Computed values

At the r2SCAN level, orthorhombic MgGaON (Pca21, No. 29) shows an electronic permittivity of 4.03, an ionic permittivity of 3.82, a refractive index of 2.01, a birefringence of 0.111, a reflectance below the gap of 0.112 and an electronic polarisability of 5.62 Å³ per formula unit. At the r2SCAN level, 15R-ZnS (R3m) shows an electronic permittivity of 5.40, an ionic permittivity of 3.04, a refractive index of 2.32, a birefringence of 0.019, a reflectance below the gap of 0.159 and an electronic polarisability of 5.56 Å³ per formula unit. In experiments on ZnS (F-43m), the electronic permittivity is 5.13. In experiments on ZnS (wurtzite, P63mc), the size of the birefringence is 0.004 (single crystal, at 1400 nm). In experiments on ZnS (zincblende, F-43m), the refractive index is 2.37 (average index). At the HSE06 level, post-aragonite strontium carbonate (Pmmn, No. 59) shows an electronic permittivity of 2.87, a refractive index of 1.69, a birefringence of 0.173, a reflectance below the gap of 0.066 and an electronic polarisability of 5.33 Å³ per formula unit. In the lab, SrCO3 (Pnma) shows a refractive index of 1.61 (at 589 nm). In the lab, SrCO3 (strontianite, Pnma) shows a size of the birefringence of 0.148 (at 589 nm, gamma minus alpha). At the r2SCAN+U level, monoclinic La2ZnNiO6 (C2/m, No. 12) shows an electronic permittivity of 8.05, an ionic permittivity of 17.4, a refractive index of 2.84, a birefringence of 0.065, a reflectance below the gap of 0.229 and an electronic polarisability of 19.3 Å³ per formula unit. According to HSE06, Zn2NiTeO6 (C2/c) has an electronic permittivity of 4.06, a refractive index of 2.02, a birefringence of 0.074, a reflectance below the gap of 0.113 and an electronic polarisability of 13.1 Å³ per formula unit. At the B3LYP level, tetragonal CuAlTe2 (copper aluminum telluride) (I-42d, No. 122) shows an electronic permittivity of 7.56, a lowest optical vibration at Γ of 61 cm⁻¹ and a highest vibration at Γ, with the longitudinal shift of 324 cm⁻¹. At the r2SCAN0 level, wulfenite (lead(II) molybdate) shows an electronic permittivity of 4.43. At the r2SCAN+U level, MgNiF6 (R-3) shows an electronic permittivity of 2.93, an ionic permittivity of 2.41, a refractive index of 1.71, a birefringence of 0.043, a reflectance below the gap of 0.069 and an electronic polarisability of 8.20 Å³ per formula unit. According to r2SCAN and r2SCAN+rVV10, hexagonal Ba3As2P (P-62m, No. 189) has an electronic permittivity of 7.31, an ionic permittivity of 5.73, a refractive index of 2.70, a birefringence of 0.440, a reflectance below the gap of 0.212 and an electronic polarisability of 33.7 Å³ per formula unit. According to HSE06, rhombohedral La2ZnRuO6 (R-3, No. 148) has an electronic permittivity of 5.32, a refractive index of 2.31, a birefringence of 0.054, a reflectance below the gap of 0.156 and an electronic polarisability of 17.5 Å³ per formula unit. At the r2SCAN level, half-Heusler niobium iron antimonide shows an electronic permittivity of 22.0, an ionic permittivity of 18.8, a refractive index of 4.69, a birefringence of 0.000, a reflectance below the gap of 0.421 and an electronic polarisability of 10.9 Å³ per formula unit. According to HSE06, orthorhombic PbGaO(BO3) (Pnma, No. 62) has an electronic permittivity of 3.89, a refractive index of 1.97, a birefringence of 0.110, a reflectance below the gap of 0.107 and an electronic polarisability of 10.1 Å³ per formula unit. According to r2SCAN, tetragonal AgBiCr2O8 (I-4, No. 82) (remark: has imaginary modes) has an electronic permittivity of 6.81, a refractive index of 2.61, a birefringence of 0.180, a reflectance below the gap of 0.199, an electronic polarisability of 23.5 Å³ per formula unit and a highest polar longitudinal frequency of 935 cm-1. According to r2SCAN+U and r2SCAN+U+rVV10, trigonal CsMo3Br3Cl4 (P-31c, No. 163) has an electronic permittivity of 3.91, a refractive index of 1.98, a birefringence of 0.013, a reflectance below the gap of 0.108, an electronic polarisability of 37.5 Å³ per formula unit and a highest polar longitudinal frequency of 363 cm-1. At the r2SCAN+U and HSE06 level, orthorhombic Cs2VO(P2O7) (Pnma, No. 62) shows an electronic permittivity of 2.51, an ionic permittivity of 3.84, a refractive index of 1.58, a birefringence of 0.013, a reflectance below the gap of 0.051 and an electronic polarisability of 18.6 Å³ per formula unit. According to HSE06, 14H-silicon carbide has an electronic permittivity of 6.42, a refractive index of 2.53, a birefringence of 0.038, a reflectance below the gap of 0.188 and an electronic polarisability of 3.18 Å³ per formula unit. In experiments on SiC (phase not stated), the size of the birefringence is 0.043 (single crystal, at 589 nm). In experiments on SiC (wurtzite, P63mc), the refractive index is 2.648 (at 589.5 nm). In experiments on SiC (α), the electronic permittivity is 6.7 (from n squared). At the r2SCAN+U and HSE06 level, rhombohedral Ba3Mn2PtO9 (R-3m, No. 166) shows an electronic permittivity of 5.26, an ionic permittivity of 14.6, a refractive index of 2.29, a birefringence of 0.365, a reflectance below the gap of 0.154 and an electronic polarisability of 28.3 Å³ per formula unit. At the HSE06 level, rhombohedral YAg3Se3 (R-3, No. 148) shows an electronic permittivity of 7.55, a refractive index of 2.75, a birefringence of 0.191, a reflectance below the gap of 0.218 and an electronic polarisability of 27.3 Å³ per formula unit. At the r2SCAN level, rhombohedral Ag3BiS3 (R3c, No. 161) shows an electronic permittivity of 8.51, an ionic permittivity of 6.78, a refractive index of 2.92, a birefringence of 0.104, a reflectance below the gap of 0.240 and an electronic polarisability of 27.2 Å³ per formula unit. At the r2SCAN and r2SCAN+rVV10 level, monoclinic ZrSnF6 (P2/c, No. 13) shows an electronic permittivity of 3.09, an ionic permittivity of 14.1, a refractive index of 1.76, a birefringence of 0.082, a reflectance below the gap of 0.075 and an electronic polarisability of 10.5 Å³ per formula unit. At the r2SCAN and r2SCAN+rVV10 level, rhombohedral ScBr3 (scandium tribromide) (R-3, No. 148) shows an electronic permittivity of 3.89, an ionic permittivity of 3.42, a refractive index of 1.97, a birefringence of 0.164, a reflectance below the gap of 0.107 and an electronic polarisability of 14.0 Å³ per formula unit. According to r2SCAN, rhombohedral TlBe2(BO3)F2 (R32, No. 155) has an electronic permittivity of 2.67, an ionic permittivity of 7.21, a refractive index of 1.63, a birefringence of 0.052, a reflectance below the gap of 0.058 and an electronic polarisability of 9.54 Å³ per formula unit. At the r2SCAN+U and HSE06 level, Ba3VO5 (P4/ncc) (remark: has imaginary modes) shows an electronic permittivity of 3.78, a refractive index of 1.94, a birefringence of 0.027, a reflectance below the gap of 0.103, an electronic polarisability of 18.2 Å³ per formula unit and a highest polar longitudinal frequency of 816 cm-1. At the HSE06 level, Sr6YGa(BO3)6 (R-3) shows an electronic permittivity of 2.96, a refractive index of 1.72, a birefringence of 0.020, a reflectance below the gap of 0.070 and an electronic polarisability of 36.9 Å³ per formula unit.